Simulation summary

Crystal	Symmetry	experiment	Functional	Result
Br6 Cr1 Sr2	P2$_{1}$/c, #14	-	HSE06	sizes of the largest moments within atomic spheres (Cr) 3.55 μB
Sr2VS4	P21/m	-	HSE06	sizes of the largest moments within atomic spheres (V) 0.88 μB
Al1 Mo3 O14 Sr6	C2, #5	-	HSE06	sizes of the largest moments within atomic spheres (Mo) 1.32 μB
Cu8O7	I-4m2	-	HSE06	sizes of the largest moments within atomic spheres (Cu) 0.71 μB; sizes of the largest moments within atomic spheres (O) 0.45 μB
CsMnGe2Br8	P-1	-	HSE06	sizes of the largest moments within atomic spheres (Mn) 3.97 μB
Co1 F2 I1	C2/m, #12	-	HSE06	sizes of the largest moments within atomic spheres (Co) 2.65 μB
Cl4 Co1 Cs2	Pnma, #62	ordered moment 1.7 μB (orthorhombic Pnma, single crystal, for Co, 0.08 K, single-crystal neutron diffraction)	HSE06	sizes of the largest moments within atomic spheres (Co) 2.58 μB
Br6 Ir1 Mn1	P$\bar{3}$1m, #162	-	HSE06	sizes of the largest moments within atomic spheres (Mn) 4.42 μB; sizes of the largest moments within atomic spheres (Ir) 0.46 μB
CaCmV$_{2}$O$_{6}$	Pc, #7	-	HSE06	sizes of the largest moments within atomic spheres (Cm) 6.43 μB; sizes of the largest moments within atomic spheres (V) 1.45 μB
NiPdCl6	P-31c	-	HSE06	sizes of the largest moments within atomic spheres (Ni) 1.68 μB
Fe1 Mn2 Mo1 O6	P1, #1	Fe1 Mn2 Mo1 O6 (R3): ordered moment 3.8 μB (for Mn, 10 K, powder neutron diffraction), ordered moment 3.4 μB (for Fe, 10 K, powder neutron diffraction), ordered moment 1.1 μB (for Mo, 10 K, powder neutron diffraction)	HSE06	sizes of the largest moments within atomic spheres (Mn) 4.11 μB; sizes of the largest moments within atomic spheres (Fe) 3.93 μB; sizes of the largest moments within atomic spheres (Mo) 0.40 μB; sizes of the largest moments within atomic spheres (O) 0.14 μB
Cs1 O7 P2 Ru1	C2, #5	-	HSE06	sizes of the largest moments within atomic spheres (Ru) 0.65 μB